LaY2TaO7 (Cmcm), (001) surface, ending in 2 O over LaTa, from the bulk band edges / DFT-r2SCAN / surface electron affinity: 1.55 eV
K₃Sb₂ (110) (C2/c), film thickness 19.3 Å / DFT-r2SCAN / N(E) within ~0.2 eV of EF: 0.492 states/eV per atom
ordered TcGa₀.₅Al₀.₅Si (C2) / HSEsol / calculated band gap: 1.40 eV
Ba₄CoTa₁₀O₃₀ (Imm2) / r2SCAN+U / Co-site Vzz: -3.53 ×10²¹ V/m² / asymmetry parameter of the electric field gradient at Co: 0.14 / Co NQCC (absolute value): 35.8 MHz / max. NQR freq. (Co): 7.66 MHz
Mn₂Al₄Si₅O₁₈ (Cccm) / r2SCAN+U / E_above_hull: 11 meV/atom / crystal density: 2.67 g/cm³ [measured: Mn2Al4Si5O18 (indialite (beryl type), P6/mcc): density 2.706 g/cm³ (298 K, X-ray diffraction)]
TmLuCl₆ (C2/c) / DFT-r2SCAN / cell volume per atom: 30.8 Å³ per atom
HfTe (P4/nmm) / r2SCAN+rVV10 / electronic DOS at the Fermi energy: 0.56 per eV per atom
Y₅PtZn₄ (P4/mmm) / DFT-r2SCAN / bulk modulus B0: 73 GPa
PbCd2NpO6 (R3) / r2SCAN+U / formation enthalpy: -1.95 eV/atom
Sb₃O₄F (P2₁/c) / DFT-r2SCAN / √⟨u_a²⟩ of Sb at 298 K: 0.115 Å / rms displacement of Sb along the b axis at 298 K: 0.128 Å / rms displacement of Sb along c at 298 K: 0.131 Å / √⟨u_a²⟩ of O at 298 K: 0.131 Å / rms displacement of O along the b axis at 298 K: 0.143 Å / rms displacement of O along c at 298 K: 0.141 Å
normal spinel magnesium aluminum oxide, uniaxial [111] strain of -3% / DFT-PBEsol / cell volume per atom: 9.3 Å³ per atom [measured: unstrained MgAl2O4 (Fd-3m): volume 9.42 Å³/atom (diffraction)]
Mo0.25W0.75Se2 on MoS2 / r2SCAN+rVV10 with HSE06 band edges (remark: this method failed a lab check: barrier for holes) / VBO (MoS₂ − Mo₀.₂₅W₀.₇₅Se₂): -0.875 eV
Pd₈Ga (I4/mmm) / DFT-r2SCAN / min. optical phonon freq. at Γ (imag. as negative): 102.5 cm^-1
lithium zinc thiophosphate (LiZnPS₄) (I4̄) / DFT-HSE06 / calculated band gap: 3.77 eV [measured: optical gap 3.38 eV (at an unstated temperature)]
rock-salt rubidium chloride, p-type carriers / r2SCAN with spin–orbit coupling / S (900 K, doping 1e+18 cm⁻³): 907 μV K⁻¹ / S (900 K, doping 1e+19 cm⁻³): 709 μV K⁻¹ / S (900 K, doping 1e+20 cm⁻³): 511 μV K⁻¹ / S (900 K, doping 1e+21 cm⁻³): 314 μV K⁻¹
PdPtS₂ (Pmmm), 600 K / DFT-r2SCAN / third-order anharmonic force in classically sampled thermal configurations as a percent of the harmonic force: 20 / percent of heat-carrying phonon scattering due to four-phonon processes: 16 / percentage of κ_lat carried by phonon coherences: 0.00
Pd₅B₂ (C2/c) / DFT-r2SCAN / distance between the nearest palladium and boron atoms: 2.12 Å
PmAsO₄ (I4₁/amd) / DFT-HSE06 (remark: 4f levels left out) / calculated smallest direct band-gap energy Eg,dir: 6.08 eV
orthorhombic Ca₃Mn₂O₇ (Cmc2₁) / r2SCAN+U / ω_max: 794 cm^-1 / average phonon frequency: 356 cm^-1 / Debye temperature from the mean phonon frequency: 682 K / largest gap in the phonon spectrum: 31 cm^-1 / zero-point vibrational energy (ZPVE): 66.2 meV/atom / gravimetric heat capacity at constant volume (298 K): 0.675 kJ/(kg K)
Mo₃Mn₂Ru₄Zn₂Al (I4/mmm), double counting: fixed, bands: pbesol, kelvin: 600 / PBEsol+DMFT at 600 K with a fixed double counting / percentage of magnetic-ion-derived states at the poorer edge of the DMFT gap Eg, reported as 0 if Eg is zero or set by a wide band: 0.00 %
MnAuSe2 (R-3m) / DFT-r2SCAN / largest sphere-integrated spin magnetic moment: 3.95 μ_B
Li₂HgGa₂Br₆ (P1̄) / r2SCAN+rVV10 / mercury 5d occupation number per atom: 10 / occupied Hg 5d band centre relative to the VBM: -4.44 eV / gallium 4s occupation number per atom: 1.1 / occupied Ga 4s band centre relative to the VBM: -6.50 eV / gallium 4p occupation number per atom: 1.6 / bromine 4p occupation number per atom: 5.4
MgZn5Ga8 (I-4) / DFT-r2SCAN / orbital-resolved DOS at EF for Zn 3d (eV⁻¹ per Zn atom): 0.005 / orbital-resolved DOS at EF for Ga 4s (eV⁻¹ per Ga atom): 0.054 / orbital-resolved DOS at EF for Ga 4p (eV⁻¹ per Ga atom): 0.15
Sr₂Bi₂O₅ (Pnma), single point on the r2SCAN geometry / G0W0 and the Bethe-Salpeter equation, for the lowest exciton, which may be dark or indirect / calculated optical band gap: 3.36 eV
CaF₂(110) [Fm3̄m] on top of CuGaS₂(110) [I4̄2d] / r2SCAN+rVV10 / separation work: 0.790 J/m^2 / shortest interatomic distance across the interface: 1.91 Å / interface dipole barrier: -2.15 eV
L10 Ni₂FeGa / DFT-r2SCAN / formation enthalpy: -0.24 eV/atom
CaFe3PtSb12 (R-3), temperature: 300 / Boltzmann equation in PET-MAD, on a structure that the potential relaxed and DFT didn't / mean LTC at room temperature (phonon Boltzmann equation, machine-learned force field): 4.17 W m⁻¹ K⁻¹ / lattice thermal conductivity (LTC) along the highest-LTC direction, MLFF-based BTE, 300 K: 4.51 W m⁻¹ K⁻¹ / phonon thermal conductivity κph in the direction where it is lowest, from the Boltzmann equation with an ML potential at room temperature: 4.00 W m⁻¹ K⁻¹ / κph anisotropy ratio (max/min, 300 K, MLFF + BTE): 1.13 / mean phonon thermal conductivity κph at room temperature for isotopically pure material (Boltzmann transport, machine-learned force field): 4.19 W m⁻¹ K⁻¹ / average fractional linewidth Γ/ω at room temperature from the phonon BTE with an ML potential: 0.96 %
Ag₃CrF₇ (Cmmm) / r2SCAN+U / orbital-resolved DOS at EF for Ag 4d (eV⁻¹ per Ag atom): 0.98 / orbital-resolved DOS at EF for Cr 3d (eV⁻¹ per Cr atom): 0.16 / orbital-resolved DOS at EF for F 2p (eV⁻¹ per F atom): 0.18
FrY(SeO4)2 (P-3) / DFT-r2SCAN / calculated band gap: 4.95 eV
dimagnesium cobalt pentahydride (Mg₂CoH₅) (P4/nmm) / r2SCAN shifted to the HSE06 gap / ordinary index no at 589 nm (E ⊥ c): 2.56 / index of refraction along c at a wavelength of 589 nm: 3.13
CaLa₂Ni₆Pt₃ (R3̄m) / r2SCAN with spin–orbit coupling / MAE per unit volume: 1.56 MJ/m³ / magnetocrystalline anisotropy (MCA): 0.32 meV per magnetic atom / spin magnetization: 0.11 T
Al₀.₁₈₇₅Ga₀.₈₁₂₅N/In₀.₁₈₇₅Al₀.₆₈₇₅Ga₀.₁₂₅N grown on GaN(0001) / HSE06 with spin–orbit coupling (remark: this method failed a lab check: barrier for holes) / VBO (Al₀.₁₈₇₅Ga₀.₈₁₂₅N − In₀.₁₈₇₅Al₀.₆₈₇₅Ga₀.₁₂₅N): 0.187 eV